## Ba2Ag9Al6Ge2 (R-3m)
DFT-r2SCAN results
average volume per atom: 19.8 Å3/atom

## CdIn3 (Pm-3m)
DFT-r2SCAN results
average volume per atom: 25.2 Å3/atom

## Co3MnO4 (R-3m)
r2SCAN+U results
average volume per atom: 10.0 Å3/atom

## Cs2LiScCl6 (P-3m1)
r2SCAN+rVV10 results
average volume per atom: 27.4 Å3/atom
experiment: Cs2LiScCl6 (R-3m): volume 27.66 Å³/atom (diffraction)

## MgHF (Cmmm)
DFT-HSE06 results
average volume per atom: 10.6 Å3/atom

## MnCo4P (Cmcm)
DFT-r2SCAN results
average volume per atom: 11.2 Å3/atom

## Ge2Si5C5 (Cm), pressurized to 3 GPa
MACE-MPA-0 (machine-learned potential) results
remark: doubtful: it relaxed to a cell whose proportions differ from the given one's by over 8%
average volume per atom: 12.4 Å3/atom

## barium hexafluorosilicate (R-3m)
r2SCAN+rVV10 results
average volume per atom: 12.8 Å3/atom
experiment: volume 13.08 Å³/atom (diffraction)

## Al4P3As (P-4m2)
PET-OMAD-S (machine-learned potential) results
average volume per atom: 21.0 Å3/atom

## KSnP (P-3m1)
r2SCAN+rVV10 results
average volume per atom: 29.1 Å3/atom

## SrTa4O11 (P6322)
r2SCAN+rVV10 results
average volume per atom: 13.0 Å3/atom
experiment: volume 13.05 Å³/atom (295 K, diffraction)

## NaCl-type lithium iodide
DFT-PBE results
average volume per atom: 27.3 Å3/atom
experiment: volume 27.00 Å³/atom (diffraction)

## Sb4C3 (R-3m)
PET-OMAD-S (machine-learned potential) results
average volume per atom: 18.5 Å3/atom

## SiGe (P-3m1), +3.6% uniaxial strain along [0001]
rSCAN results
average volume per atom: 22.0 Å3/atom

## HgSn2 (I4/mmm)
r2SCAN+rVV10 results
average volume per atom: 26.4 Å3/atom

## HgZnS2 (P3m1), ε_biax = -0.8% in the (0001) plane
DFT (LDA) results
average volume per atom: 21.4 Å3/atom

## YPdP (P63/mmc)
DFT-r2SCAN results
average volume per atom: 18.8 Å3/atom

## tantalum ditelluride (P63/mmc)
DFT (LDA) results
average volume per atom: 24.8 Å3/atom
experiment: TaTe2 (C2/m): volume 26.32 Å³/atom (diffraction)

## Ti2Mo3 (R-3m)
BLYP results
average volume per atom: 16.5 Å3/atom

## zinc-blende AlP (F-43m), +1% biaxial strain in the (001) plane
PET-MAD-S 1.6 (machine-learned potential) results
average volume per atom: 20.7 Å3/atom

## K2Cu3CoS4 (C222)
DFT-r2SCAN results
average volume per atom: 19.2 Å3/atom

## NaLiCo2O4 (R-3m), 2:2 superlattice
DFT-PBEsol results
average volume per atom: 8.6 Å3/atom

## Ti4Nb2O7 (I4/mmm)
DFT-r2SCAN results
average volume per atom: 10.9 Å3/atom

## TaVCoB5 (R-3m)
DFT-r2SCAN results
average volume per atom: 8.4 Å3/atom

## CsNiTlAs2 (Cmcm)
r2SCAN+rVV10 results
average volume per atom: 28.0 Å3/atom

## RbNiF4 (P-62m)
r2SCAN+U results
average volume per atom: 14.8 Å3/atom

## ErCu4Al (Cmmm)
DFT-r2SCAN results
average volume per atom: 14.8 Å3/atom

## Rb2Sn2O3 (R-3m)
DFT-r2SCAN results
average volume per atom: 23.3 Å3/atom
experiment: volume 23.07 Å³/atom (diffraction)

## HgNb3S6 (P-6m2)
DFT-PBEsol results
average volume per atom: 19.1 Å3/atom

## palladium, non-spin-polarized
DFT-PBE results
average volume per atom: 15.3 Å3/atom
experiment: Pd (Fm-3m): volume 14.75 Å³/atom (diffraction)

## lead sulfide (P63/mmc)
DFT-r2SCAN results
average volume per atom: 27.0 Å3/atom
experiment: PbS (Fm-3m): volume 26.15 Å³/atom (diffraction)

## Fr2MgI4 (I4/mmm)
r2SCAN+rVV10 results
average volume per atom: 46.2 Å3/atom